Al6PAs5 (#115), at 1 GPa / GW (G0W0@r²SCAN) / calculated smallest direct gap 2.221 eV
A15 Nb3Pt (Pm-3n) / r²SCAN (remark: without LO-TO splitting) / top optical phonon 260 cm⁻¹
Hf4ZnSnC2 (#187) / r²SCAN / states at Fermi level with spin-orbit coupling 0.30 per eV per atom
W3MoGe2Si6 (#6), neutral Va(Si) (next to 4 Ge, 1 Mo, 1 Si and 4 W), 24-atom cell / r²SCAN / density of states within about 0.4 eV of the Fermi level 0.358 states/eV per atom
AgCr4AlS8 (F-43m), neutral Ag interstitial, 28-atom cell / PBEsol+SOC (remark: not the ground state; doubtful: the moment doesn't fit the electron count, so bands are partly filled on this k-mesh) / net spin moment of the cell 24.43 μB / largest spin moment on one atom 3.002 μB / largest orbital moment on one atom, in size 0.023 μB
Li3SbS4 (#215) / PBEsol (remark: without LO-TO splitting) / top optical phonon 399 cm⁻¹
VFe2B4 (Immm), (001) surface / r²SCAN / work function 4.2 eV
ilmenite-type MnGeO3 (#148) / r²SCAN+U / volume at 300 K 10.59 Å³/atom / density at 300 K 5.51 g/cm³ / static bulk modulus 181 GPa / bulk modulus at 0 K 176 GPa [lab value: MnGeO3 (Pbca): volume 12.07 Å³/atom (diffraction); MnGeO3 (orthopyroxene (enstatite type), Pbca): density 4.777 g/cm³ (X-ray lattice constants)]
ordered NbAl0.5Ga0.5 (#43) / r²SCAN / volume 17 Å³ per atom
LiCe2O3H (100) surface (#71), 3.4 Å film / PBEsol+SOC / surface energy 0.9 J/m²
L12 FePt3, +1.6% biaxial strain in the (001) plane, other dimensions held / WC (remark: not the ground state) / net moment 1.1 μB per atom [lab value: unstrained FePt3 (disordered fcc, Fm-3m): saturation moment per atom 1 μB (disordered by cold working, low temperature)]
Sr3WO6 (#148), Cl(O), site 18f at 0.03 0.18 0.41, in the growth that favours it most / r²SCAN with HSE06 band edges (remark: further charges may be stable) / formation energy with Fermi level at valence band top (charge +1) -2.10 eV / formation energy with Fermi level at valence band top (charge 0) 1.53 eV